Computed values

| Formula | Symmetry | System | Method | Remark | Result | lab value |
|---|---|---|---|---|---|---|
| Y$_{4}$RuCu$_{2}$In | R$\bar{3}$m | - | r2SCAN meta-GGA | - | reflectivity (450 nm) 41 %; reflectivity (550 nm) 46 %; reflectivity (633 nm) 46 %; reflectivity (650 nm) 46 % | - |
| Ta$_{4}$Nb$_{3}$VW$_{4}$Mo$_{4}$ | Amm2 | - | PET-MAD-S 1.6 (machine-learned potential) | - | compression modulus 172 GPa | - |
| ZnBeSi$_{2}$N$_{4}$ | Pc | temperature: 300, grain: 50 | r2SCAN meta-GGA | - | r2SCAN-BTE phonon thermal conductivity at 300 K, maximised over all directions 41.46 W m⁻¹ K⁻¹; mean κ$_{lat}$ at 300 K with no phonon–isotope scattering (r2SCAN phonon BTE) 38.52 W m⁻¹ K⁻¹; Γ$_{4ph}$/Γ$_{total}$ of heat-carrying phonons at 300 K (r2SCAN, BTE) 2.0 %; phonon MFP at 50% of cumulative κ$_{L}$ at 300 K from the Boltzmann transport equation with r2SCAN 277.9 nm; BTE-calculated LTC along the a axis at 300 K using r2SCAN 33.45 W m⁻¹ K⁻¹; phonon thermal conductivity along b at 300 K from r²SCAN Boltzmann transport calculations 36.40 W m⁻¹ K⁻¹ | - |
| Ba2PdPtO6 | P-3m1 | - | r2SCAN meta-GGA | - | average electron effective mass 2.00 m₀ | - |
| InSiTe3 | C2/m | at 300 K | r2SCAN+rVV10 | - | κ$_{lat}$ (a axis) 3.1 W m⁻¹ K⁻¹; lattice thermal conductivity along [010] 2.9 W m⁻¹ K⁻¹; κ$_{lat}$ (c axis) 1.1 W m⁻¹ K⁻¹ | InSiTe3 (P-3): thermal conductivity = 0.75 W/(m K) (polycrystal, 95% dense, 295 K, laser flash) |
| bismuth orthoniobate | C2/c | - | r2SCAN meta-GGA | - | elastic constant C$_{46}$ -11.6 GPa | - |
| LaGe2 | I41/amd | on the lattice of LaSi2 | r2SCAN meta-GGA | - | density of states N(E) averaged over approximately E$_{F}$ ± 0.2 eV 0.416 states/eV per atom; unscreened plasma energy averaged over polarisation directions 4.795 eV; unscreened plasma energy in the basal plane 4.840 eV; c-axis Drude plasma frequency 4.702 eV; ρ × λ (directional average) 15.20 10⁻¹⁶ Ω m²; in-plane ρλ product 14.57 10⁻¹⁶ Ω m² | - |
| Ba$_{2}$Bi$_{2}$Si$_{4}$O$_{13}$ | C2/c | 600 K | r2SCAN meta-GGA | - | median MFP of heat-carrying phonons 7.0 nm; median heat-carrier speed 2.0 km s⁻¹; median lifetime of heat-carrying phonons 3.1 ps | - |
| Cr$_{3}$Ge | Pm$\bar{3}$n | -3% (111) biaxial strain | DFT (PBEsol) | - | density of states N(E) averaged over approximately E$_{F}$ ± 0.2 eV 0.721 states/eV per atom; strain energy 32.84 meV per atom; mean in-plane stress (negative in compression) -15.86 GPa | - |
| cubic BAs | F-43m | As on B's site next to As on B's site | HSE06 hybrid DFT | another spin is within 0.1 eV | M$_{tot}$ (q = +2) 0 Bohr magnetons | - |
| ordered CsNa$_{1.5}$Li$_{0.5}$As | Pm | - | r2SCAN meta-GGA | - | computed band gap 0.71 eV | - |
| cubic perovskite RbHgF$_{3}$ | Pm$\bar{3}$m | mobile electrons | r2SCAN + spin-orbit coupling | The undoped crystal's own electrons and holes change the coefficient by 10 μV/K or more up to 10¹⁸ per cm³ at 900 K, and the second set's often at heavier doping and lower temperature too. Those values hang on the gap, and on giving electrons and holes the same relaxation time. r2SCAN usually makes a gap too narrow. HSE06 gives these bands a gap of 2.21 eV | Seebeck coefficient at 600 K and a carrier concentration of 1e+18 cm⁻³ -456 μV/K; Seebeck coefficient at 600 K and a carrier concentration of 1e+19 cm⁻³ -262 μV/K; Seebeck coefficient at 600 K and a carrier concentration of 1e+20 cm⁻³ -98 μV/K | - |